vacancy-ordered double perovskite Cs2I6Pd, element: Cs by PBEsol, harmonic -> ω_upper/ω_lower for the first phonon band gap (PBEsol, 1 if none) 1.18, phonon zero-point energy (ZPE) with the PBEsol functional 13.7 meV per atom, phonon entropy at 298 K calculated with the PBEsol functional 502.2 J/(mol K), PBEsol harmonic phonon heat capacity C_V at 298 K 221.4 J/(mol K), phonon band centre of the Cs sublattice (DFT-PBEsol) 48 cm⁻¹, single-axis r.m.s. vibration amplitude of cesium at 298 K calculated with the PBEsol functional 0.192 Å
geikielite (magnesium titanate) (MgTiO3) (space group R-3, #148) by GGA-PBEsol -> softest optical mode frequency at q = 0 (negative if unstable) 223.6 cm⁻¹, mean linear thermal expansivity at 300 K 8.059 ×10⁻⁶ K⁻¹, Grüneisen coefficient at a temperature of 300 K 1.389, heat capacity at 300 K under constant pressure 92.90 J/(mol K), third-law entropy at 298.15 K 75.10 J/(mol K); vs lab value: linear thermal expansion coefficient 9.2 10⁻⁶/K (313 to 673 K, commercial dielectric ceramic grade), heat capacity 91.88 J/(mol K) (298 K), standard entropy 74.6 J/(mol K) (geikelite, 298.15 K)
rhombohedral B2Ca3N4 (space group R-3m, #166) by a learned potential, harmonic, on a structure that the potential relaxed and DFT didn't -> upper-to-lower edge frequency ratio of the lowest phonon band gap (machine-learning potential, 1 if no gap) 1.25, zero-point energy from a machine-learned potential 86.8 meV per atom, S_vib (298 K, MLIP) 169.2 J/(mol K)
cubic calcium hexaboride (CaB6) (space group Pm-3m, #221) by GGA-PBEsol -> softest optical mode frequency at q = 0 (negative if unstable) 122.8 cm⁻¹, mean linear thermal expansivity at 300 K 5.440 ×10⁻⁶ K⁻¹, Grüneisen coefficient at a temperature of 300 K 1.130, heat capacity at 300 K under constant pressure 94.71 J/(mol K), third-law entropy at 298.15 K 84.07 J/(mol K); vs lab value: linear thermal expansion coefficient 6.5 10⁻⁶/K (293 to 1073 K), standard entropy 18.47 cal/(mol K) (298 K)
tetragonal Al3Co (space group P4/mmm, #123) by GGA-PBEsol -> softest optical mode frequency at q = 0 (negative if unstable) 102.1 cm⁻¹, mean linear thermal expansivity at 300 K 14.24 ×10⁻⁶ K⁻¹, Grüneisen coefficient at a temperature of 300 K 1.762, heat capacity at 300 K under constant pressure 91.88 J/(mol K), third-law entropy at 298.15 K 99.24 J/(mol K)
3R-molybdenum disulfide (MoS2) by r2SCAN+D4, quasi-harmonic to first order, at constant pressure -> C_p(300 K) from r2SCAN 62.7 J/(mol K); vs lab value: MoS2 (P63/mmc): heat capacity 15.19 cal/(mol K) (293 K)
epsilon-TiH2 (space group I4/mmm), at 3 GPa by PET-OMAD-S (machine-learned potential) -> softest optical mode frequency at q = 0 (negative if unstable) 1178 cm⁻¹, mean linear thermal expansivity at 300 K 6.826 ×10⁻⁶ K⁻¹, Grüneisen coefficient at a temperature of 300 K 1.488, heat capacity at 300 K under constant pressure 27.120 J/(mol K), third-law entropy at 298.15 K 27.051 J/(mol K); vs lab value: TiH2 (Fm-3m) at ambient pressure: linear thermal expansion coefficient 12.53 10⁻⁶/K (powder, 303 to 673 K, in-situ EXAFS); TiH2 (I4/mmm) at ambient pressure: heat capacity 30.3 J/(mol K) (298.15 K), standard entropy 29.7 J/(mol K) (298.15 K)
cubic BaBi12Os4 (space group Im-3, #204) by a learned potential, quasi-harmonic to first order, at constant pressure, on a structure that the potential relaxed and DFT didn't -> heat capacity at constant pressure at 300 K by a learned potential 420 J/(mol K)
wurtzite aluminum nitride (AlN) by GGA-PBEsol -> softest optical mode frequency at q = 0 (negative if unstable) 235.5 cm⁻¹, mean linear thermal expansivity at 300 K 2.965 ×10⁻⁶ K⁻¹, CTE perpendicular to c at 300 K 3.173 ×10⁻⁶ K⁻¹, c-axis coefficient of thermal expansion (CTE) at 300 K 2.547 ×10⁻⁶ K⁻¹, Grüneisen coefficient at a temperature of 300 K 0.740, heat capacity at 300 K under constant pressure 30.60 J/(mol K); vs lab value: linear thermal expansion coefficient 4.2 10⁻⁶/K (293 to 473 K), linear thermal expansion coefficient 5.27 10⁻⁶/K (hexagonal, in the basal plane, 293 to 1073 K), linear thermal expansion coefficient 4.2 10⁻⁶/K (along c, 293 to 1073 K), heat capacity 30.6 J/(mol K) (wurtzite, 300 K)
cubic cesium sulfide (Cs2S) (space group Fm-3m, #225) by a learned potential, quasi-harmonic to first order, at constant pressure, on a structure that the potential relaxed and DFT didn't -> heat capacity at constant pressure at 300 K by a learned potential 75.9 J/(mol K)
ferroelectric LiNbO3 (space group R3c), at 4 GPa by GGA-PBEsol -> softest optical mode frequency at q = 0 (negative if unstable) 157.8 cm⁻¹, mean linear thermal expansivity at 300 K 9.548 ×10⁻⁶ K⁻¹, Grüneisen coefficient at a temperature of 300 K 1.269, heat capacity at 300 K under constant pressure 94.35 J/(mol K), third-law entropy at 298.15 K 83.35 J/(mol K); vs lab value: LiNbO3 (R3c) at ambient pressure: linear thermal expansion coefficient 11.1 10⁻⁶/K (polycrystal, 293 K), heat capacity 93 J/(mol K) (single crystal, congruent composition); LiNbO3 (hexagonal, R3c) at ambient pressure: standard entropy 85.4 J/(mol K) (298 K)
tetragonal BIn2P3 (space group I-4m2, #119) by GGA-PBEsol -> softest optical mode frequency at q = 0 (negative if unstable) 50.49 cm⁻¹, mean linear thermal expansivity at 300 K 5.164 ×10⁻⁶ K⁻¹, Grüneisen coefficient at a temperature of 300 K 0.738, heat capacity at 300 K under constant pressure 128.64 J/(mol K), third-law entropy at 298.15 K 158.40 J/(mol K)
tetragonal AgSr (space group P4/mmm, #123) by GGA-PBEsol -> mean linear thermal expansivity at 300 K 23.73 ×10⁻⁶ K⁻¹, Grüneisen coefficient at a temperature of 300 K 1.594, heat capacity at 300 K under constant pressure 52.02 J/(mol K), third-law entropy at 298.15 K 103.52 J/(mol K)
monoclinic Ag2O6TaV (space group Pc, #7) by a learned potential, harmonic, on a structure that the potential relaxed and DFT didn't -> upper-to-lower edge frequency ratio of the lowest phonon band gap (machine-learning potential, 1 if no gap) 1.05, zero-point energy from a machine-learned potential 59.7 meV per atom, S_vib (298 K, MLIP) 248 J/(mol K)
BaClI (space group P4/nmm) by GGA-PBEsol -> softest optical mode frequency at q = 0 (negative if unstable) 51.27 cm⁻¹, mean linear thermal expansivity at 300 K 26.54 ×10⁻⁶ K⁻¹, CTE perpendicular to c at 300 K 33.29 ×10⁻⁶ K⁻¹, c-axis coefficient of thermal expansion (CTE) at 300 K 13.03 ×10⁻⁶ K⁻¹, Grüneisen coefficient at a temperature of 300 K 1.944, heat capacity at 300 K under constant pressure 76.47 J/(mol K)
LaBN2 (space group R-3m) by r2SCAN, quasi-harmonic to first order, at constant pressure -> C_p(300 K) from r2SCAN 71.2 J/(mol K)
cristobalite-type germanium dioxide (GeO2) (space group P4_12_12, #92) by GGA-PBEsol -> softest optical mode frequency at q = 0 (negative if unstable) 71.29 cm⁻¹, heat capacity at 300 K under constant pressure 53.73 J/(mol K), third-law entropy at 298.15 K 60.69 J/(mol K); vs lab value: GeO2 (phase not stated): heat capacity 52.1 J/(mol K) (298 K), standard entropy 39.7 J/(mol K) (298 K)
tetragonal CrLiNi2O4 (space group I4/mmm, #139) by harmonic phonons (r2SCAN+U, with PBEsol+U's Born charges) -> ω_upper/ω_lower of the lowest-lying phonon gap (r2SCAN+U, 1 if none) 1, phonon zero-point energy E_ZP from r2SCAN with a Hubbard U correction 67.8 meV per atom, phonon entropy at 298 K calculated with r²SCAN+U 129.6 J/(mol K), C_V at 298 K (harmonic, r²SCAN+U) 152.8 J/(mol K)
rock salt lithium fluoride (LiF) by PET-OMAD-S (machine-learned potential) -> mean linear thermal expansivity at 300 K 32.94 ×10⁻⁶ K⁻¹, Grüneisen coefficient at a temperature of 300 K 1.857, heat capacity at 300 K under constant pressure 42.96 J/(mol K), third-law entropy at 298.15 K 36.16 J/(mol K); vs lab value: linear thermal expansion coefficient 33.17 10⁻⁶/K, Grüneisen parameter 1.58 (NaCl structure, high-temperature limit), heat capacity 41.9 J/(mol K) (rock-salt, 298 K), standard entropy 35.9 J/(mol K) (cubic, 298 K)
rhombohedral FeGd2MgO6 (space group R-3, #148) by PBEsol, harmonic -> phonon entropy at 298 K calculated with the PBEsol functional 212 J/(mol K), minimum phonon wavenumber over wave vectors that double the unit cell (DFT-PBEsol, negative when imaginary) 51 cm⁻¹, PBEsol wavenumber of the highest mode at q = 0 with no LO-TO correction 713 cm⁻¹, average phonon wavenumber in GGA-PBEsol 341 cm⁻¹, phonon zero-point energy (ZPE) with the PBEsol functional 63.4 meV per atom, ω_upper/ω_lower for the first phonon band gap (PBEsol, 1 if none) 1.13
tetragonal ordered Mg0.5Zn0.5S (space group P-4m2, #115) by GGA-PBEsol -> Grüneisen coefficient at a temperature of 300 K 0.570, heat capacity at 300 K under constant pressure 44.52 J/(mol K), third-law entropy at 298.15 K 55.64 J/(mol K)
TlInSe2 (space group P2/m) by a learned potential, harmonic, at constant volume, on a structure that the potential relaxed and DFT didn't -> constant-volume heat capacity C_V at 298 K (MLIP, harmonic approximation) 97.6 J/(mol K)
hexagonal Al6Fe2NaSi3 (space group P6/mmm, #191), element: Si by PBEsol, harmonic -> ω_upper/ω_lower for the first phonon band gap (PBEsol, 1 if none) 1.36, phonon zero-point energy (ZPE) with the PBEsol functional 47.1 meV per atom, phonon entropy at 298 K calculated with the PBEsol functional 284 J/(mol K), phonon band centre of the Si sublattice (DFT-PBEsol) 278 cm⁻¹, silicon mean force constant ⟨F⟩ calculated with PBEsol 160 N/m, single-axis r.m.s. vibration amplitude of silicon at 0 K calculated with the PBEsol functional 0.0526 Å
antifluorite lithium selenide (Li2Se) (space group Fm-3m, #225) by PET-OMAD-S (machine-learned potential) -> mean linear thermal expansivity at 300 K 25.55 ×10⁻⁶ K⁻¹, Grüneisen coefficient at a temperature of 300 K 1.262, heat capacity at 300 K under constant pressure 67.38 J/(mol K), third-law entropy at 298.15 K 76.86 J/(mol K); vs lab value: heat capacity 71.47 J/(mol K) (298.15 K), standard entropy 71.13 J/(mol K) (298.15 K)